crystal; symmetry; theory; result; observed
Au1 Ce2 Si3; P-6m2; r2SCAN; "ω_p 2.02 eV; root mean square (RMS) electron velocity on the Fermi surface 1.72 ×10⁵ m/s; ρ_0 × λ 27.4 ×10⁻¹⁶ Ω m²; lowest free-carrier plasma energy 1.56 eV; ω_p,max 2.22 eV; best-axis ρλ 25.1 ×10⁻¹⁶ Ω m²"; -
Co4RhPt3; C2/m; r2SCAN; "ω_p 5.47 eV; root mean square (RMS) electron velocity on the Fermi surface 4.71 ×10⁵ m/s; ρ_0 × λ 9.35 ×10⁻¹⁶ Ω m²; lowest free-carrier plasma energy 4.11 eV; ω_p,max 6.65 eV; best-axis ρλ 5.99 ×10⁻¹⁶ Ω m²"; -
Ir3 Ta1; P63/mmc; r2SCAN; "ω_p 5.01 eV; root mean square (RMS) electron velocity on the Fermi surface 6.65 ×10⁵ m/s; ρ_0 × λ 13.4 ×10⁻¹⁶ Ω m²; lowest free-carrier plasma energy 4.60 eV; ω_p,max 5.76 eV; best-axis ρλ 10.2 ×10⁻¹⁶ Ω m²"; -
Ba2 Ca1 In3 Sn4; P-4m2; r2SCAN; "ω_p 3.63 eV; root mean square (RMS) electron velocity on the Fermi surface 5.74 ×10⁵ m/s; ρ_0 × λ 23.5 ×10⁻¹⁶ Ω m²; lowest free-carrier plasma energy 3.45 eV; ω_p,max 3.71 eV; best-axis ρλ 21.5 ×10⁻¹⁶ Ω m²"; -
Ta (tantalum); Pm-3n; r2SCAN; "ω_p 2.48 eV; root mean square (RMS) electron velocity on the Fermi surface 3.08 ×10⁵ m/s; ρ_0 × λ 26.3 ×10⁻¹⁶ Ω m²"; Ta (Im-3m): plasma energy 7.2 eV (295 K, Drude fit)
Mg2Pd8Bi; Immm; r2SCAN; "ω_p 4.20 eV; root mean square (RMS) electron velocity on the Fermi surface 5.81 ×10⁵ m/s; ρ_0 × λ 17.2 ×10⁻¹⁶ Ω m²; lowest free-carrier plasma energy 3.75 eV; ω_p,max 4.66 eV; best-axis ρλ 15.1 ×10⁻¹⁶ Ω m²"; -
B1 Hf1 Ni1 Ru2; P4/mmm; r2SCAN; "ω_p 3.01 eV; root mean square (RMS) electron velocity on the Fermi surface 4.45 ×10⁵ m/s; ρ_0 × λ 26.0 ×10⁻¹⁶ Ω m²; lowest free-carrier plasma energy 1.84 eV; ω_p,max 3.45 eV; best-axis ρλ 20.2 ×10⁻¹⁶ Ω m²"; -
As1 Pt1 Te2 Y4; P2/m; r2SCAN+rVV10; "ω_p 2.65 eV; root mean square (RMS) electron velocity on the Fermi surface 3.56 ×10⁵ m/s; ρ_0 × λ 26.3 ×10⁻¹⁶ Ω m²; lowest free-carrier plasma energy 2.28 eV; ω_p,max 2.97 eV; best-axis ρλ 21.5 ×10⁻¹⁶ Ω m²"; -
ordered Sr2Mg0.5Zn0.5; P4/mmm; r2SCAN; "ω_p 3.35 eV; root mean square (RMS) electron velocity on the Fermi surface 4.27 ×10⁵ m/s; ρ_0 × λ 21.1 ×10⁻¹⁶ Ω m²; lowest free-carrier plasma energy 3.03 eV; ω_p,max 3.50 eV; best-axis ρλ 19.6 ×10⁻¹⁶ Ω m²"; -
Sr2RhAl3; P63/mmc; r2SCAN; "ω_p 3.49 eV; root mean square (RMS) electron velocity on the Fermi surface 4.49 ×10⁵ m/s; ρ_0 × λ 18.9 ×10⁻¹⁶ Ω m²; lowest free-carrier plasma energy 2.80 eV; ω_p,max 3.80 eV; best-axis ρλ 15.9 ×10⁻¹⁶ Ω m²"; -
Dy5Tl3; I4/mcm; r2SCAN; "ω_p 1.27 eV; root mean square (RMS) electron velocity on the Fermi surface 1.93 ×10⁵ m/s; ρ_0 × λ 65.5 ×10⁻¹⁶ Ω m²; lowest free-carrier plasma energy 1.19 eV; ω_p,max 1.42 eV; best-axis ρλ 53.3 ×10⁻¹⁶ Ω m²"; -
Fe1 Ga1 Mn1 Ti1; F-43m; r2SCAN; "ω_p 4.39 eV; root mean square (RMS) electron velocity on the Fermi surface 4.47 ×10⁵ m/s; ρ_0 × λ 12.8 ×10⁻¹⁶ Ω m²; current spin polarisation P 71 %"; -
In1 Pd1 Pt2 Zn2 Zr3; Amm2; r2SCAN; "ω_p 3.41 eV; root mean square (RMS) electron velocity on the Fermi surface 3.87 ×10⁵ m/s; ρ_0 × λ 18.0 ×10⁻¹⁶ Ω m²; lowest free-carrier plasma energy 1.97 eV; ω_p,max 5.10 eV; best-axis ρλ 9.17 ×10⁻¹⁶ Ω m²"; -
Ti3Pt; Pm-3n; r2SCAN; "ω_p 3.15 eV; root mean square (RMS) electron velocity on the Fermi surface 2.90 ×10⁵ m/s; ρ_0 × λ 15.3 ×10⁻¹⁶ Ω m²; current spin polarisation P 14 %"; -
Pu3 Rb4 Se8 Th1; R-3m; r2SCAN+rVV10; "ω_p 0.30 eV; root mean square (RMS) electron velocity on the Fermi surface 0.39 ×10⁵ m/s; ρ_0 × λ 261 ×10⁻¹⁶ Ω m²; lowest free-carrier plasma energy 0.10 eV; ω_p,max 0.36 eV; best-axis ρλ 184 ×10⁻¹⁶ Ω m²"; -
Ca1 Rh2 Zr1; P4/mmm; r2SCAN; "ω_p 4.15 eV; root mean square (RMS) electron velocity on the Fermi surface 5.81 ×10⁵ m/s; ρ_0 × λ 17.8 ×10⁻¹⁶ Ω m²; lowest free-carrier plasma energy 3.70 eV; ω_p,max 4.93 eV; best-axis ρλ 12.3 ×10⁻¹⁶ Ω m²"; -